Computed values

We ran r2SCAN on La2Ni3PdGa2 intermetallic in No. 156 and found that its real part of the relative permittivity at 633 nm is -1.1 and its Im(ε) at 633 nm is 18.
We ran r2SCAN on Sr2Pt4Ga3Sn intermetallic in No. 115 and found that its N(EF) with SOC is 0.49 per eV per atom.
We ran r2SCAN on LaYAu3 intermetallic in No. 63 and found that its calculated density is 11.17 g/cm³, its signed distance to the hull of all other phases (positive above) is 1 meV atom⁻¹, its cohesive energy is 4.58 eV/atom and its density of states at the Fermi energy is 0.79 per eV per atom.
When CsYCdSe3 (cesium yttrium cadmium selenide) in No. 63 (at a temperature of 300 K) is calculated with r²SCAN+rVV10, the frequency at which the normalised accumulated lattice thermal conductivity for 100 nm crystallites reaches 50% is 49 cm^-1 and the frequency at which the normalised accumulated lattice thermal conductivity for 100 nm crystallites reaches 90% is 147 cm^-1.
We ran r2SCAN on K2Cr2US6 (potassium chromium uranium sulfide) in No. 12 and found that its Cr magnetic moment is 2.84 μB and its U magnetic moment is 1.89 μB.
When Ba2SrAu2 intermetallic in No. 127 is calculated with r2SCAN (remark: metallic, and in good metals electrons carry most of the heat), the ratio of bulk modulus to shear modulus is 2.46, the vl is 2.46 km s⁻¹, the speed of sound (transverse waves) is 1.26 km s⁻¹, the average sound speed v_avg is 1.41 km s⁻¹, the θD is 127 K and the minimum lattice thermal conductivity is 0.25 W/(m K).
When NbTeO5 in No. 1 is calculated with HSE06, the computed band gap is 3.35 eV.
When FeP2O7 in No. 14 is calculated with r²SCAN+U, the avg. Bader vol. (Fe) is 7.3 Å3, the avg. Bader vol. (P) is 2.8 Å3 and the avg. Bader vol. (O) is 16.4 Å3.
When Ce2SnO2 in I4/mmm is calculated with r2SCAN, the Ce 5d projected DOS at the Fermi level (states/eV per Ce atom) is 0.11, the Ce 4f projected DOS at the Fermi level (states/eV per Ce atom) is 0.78, the Sn 5s projected DOS at the Fermi level (states/eV per Sn atom) is 0.039, the Sn 5p projected DOS at the Fermi level (states/eV per Sn atom) is 0.38 and the O 2p projected DOS at the Fermi level (states/eV per O atom) is 0.032.
When Ba2SrH3O3Br3 in No. 146 (uniaxial [11-20] strain of -1%) is calculated with BEEF-vdW, the E_strain is 0.250 meV atom⁻¹ and the uniaxial stress (tension positive) is -0.313 GPa.
When SnTe in P63/mmc is calculated with r²SCAN+rVV10, the electronic DOS in a window of about ±0.4 eV centered on the Fermi energy is 0.191 states/eV per atom.
We ran r²SCAN+rVV10 on Cd2InSbTe2 in Pmn21 and found that its shear modulus is 16 GPa and its Young's modulus E is 43 GPa.
We ran r2SCAN on CrCoP2 (chromium cobalt phosphide) in No. 26 and found that its maximum integrated spin magnetization within an atomic sphere is 1.64 μB and its energy of the lowest competing magnetic order relative to the lowest altermagnetic order is -190 meV per magnetic atom.
When SrNi4O8 (strontium nickel oxide) in No. 166 is calculated with r²SCAN+U, the maximum local magnetic moment is 1.68 μB, the saturation magnetization is 0.00 T and the energetic preference for ferromagnetism over the lowest-lying alternative ordering is -3 meV per magnetic atom.
We ran r²SCAN+U on Ba4Bi3CuO12 in I4/mmm and found that its Cu NQCC (absolute value) is 94.7 MHz and its maximum copper nuclear quadrupole resonance (NQR) frequency is 47.4 MHz.
We ran r²SCAN+rVV10 on MnIn2Se2S2 in C2 (at 300 K) and found that its lattice thermal conductivity along the a axis is 4.3 W/(m K), its phonon thermal conductivity along b is 5.2 W/(m K) and its κL along c is 4.4 W/(m K).
When antifluorite Na2Te(110) surface (terminated by a half-occupied layer of Na2Te, with Na2Te beneath, from the bulk band edges) is calculated with HSE06, the VBM depth below vacuum is 5.11 eV.
When VSbO4 in No. 109 (at a temperature of 300 K) is calculated with r2SCAN, the lattice thermal conductivity along the a axis is 29 W/(m K), the phonon thermal conductivity along b is 29 W/(m K) and the κL along c is 35 W/(m K).
When Fe(110) on TiO2(101) (rutile structure) is calculated with r²SCAN+rVV10 (remark: this method failed a lab check: a work of adhesion's change between two substrates), the ideal work of separation is 1.99 J/m^2, the adhesion work (no more than twice the surface energy of the metal) is 1.99 J/m^2 and the Young contact angle θY is 108 °.
We ran HSE06 on Mn4FeCo10Ge5 in R-3m and found that its computed band gap is 0.00 eV.
We ran r²SCAN+U on PtAu2CrO6 (platinum gold chromium oxide) in No. 7 (remark: the magnetic order is undecided) and found that its net magnetic moment μ is 0.21 μB per atom.
When SrPt2Zn9 intermetallic in No. 141 is calculated with r2SCAN, the N(EF) with SOC is 0.48 per eV per atom.
We ran r2SCAN on Cu2Ag5 intermetallic in No. 12 and found that its volume is 15.6 Å3/atom.
We ran r²SCAN+D3(BJ) on PNS2Cl6 in No. 71 and found that its harmonic mean of the directional hole effective masses is 1.317 m0.
Experiment gives Fe (Fm-3m) a volume of 11.58 Å³/atom (diffraction). When Fe in No. 225 is calculated with PBEsol (remark: doubtful), the volume is 9.9 Å3/atom.
We ran PBEsol+SOC on AcMnTeO6 in P-31m (remark: not the ground state) and found that its net magnetic moment μ is 0.33 μB per atom.
We ran HSE06 on lithium substituting for cadmium in CdZn7Se8 (cadmium zinc selenide) in No. 216 and found that its transition level ε(0/-1) measured from the VBM is 0.12 eV and its transition level ε(0/-1) measured down from the CBM is 2.09 eV.
We ran r2SCAN on Zn2MoO4(TeO3) in No. 4 and found that its C46 is 3.6 GPa.
Measurements on ScTe (P63/mmc) find a density of 5.65 g/cm³ (hexagonal, 298 K). When NiAs-type ScTe in P63/mmc is calculated with r²SCAN+rVV10, the calculated density is 5.66 g/cm³, the signed distance to the hull of all other phases (positive above) is -16 meV atom⁻¹, the cohesive energy is 4.72 eV/atom and the density of states at the Fermi energy is 0.68 per eV per atom.
When ZrAl3-type Pd3In(101) surface (terminated by a half-occupied layer of Pd, with Pd, Pd and In beneath) is calculated with r2SCAN, the surface energy per unit area is 1.59 J/m^2.
When YScAl2N4 (yttrium scandium aluminum nitride) in No. 10 is calculated with PBEsol on HSE06 bands + SOC, the one-third of the trace of the electron mobility tensor at 300 K is 359.4 cm² V⁻¹ s⁻¹, the electron mobility at 300 K averaged over directions in the strained plane is 359.8 cm² V⁻¹ s⁻¹, the electron mobility perpendicular to the strained plane at 300 K is 358.6 cm² V⁻¹ s⁻¹, the hole mobility μh at 300 K (averaged over directions) is 241.6 cm² V⁻¹ s⁻¹, the mean mobility of holes parallel to the strained plane at 300 K is 265.7 cm² V⁻¹ s⁻¹ and the hole mobility μh normal to the plane of strain at 300 K is 193.3 cm² V⁻¹ s⁻¹.
We ran r2SCAN on Fe2Sb (iron antimonide) in No. 129 and found that its fractional change in magnetic moment per fractional change in volume is 0.48 and its bulk modulus B is 92.9 GPa.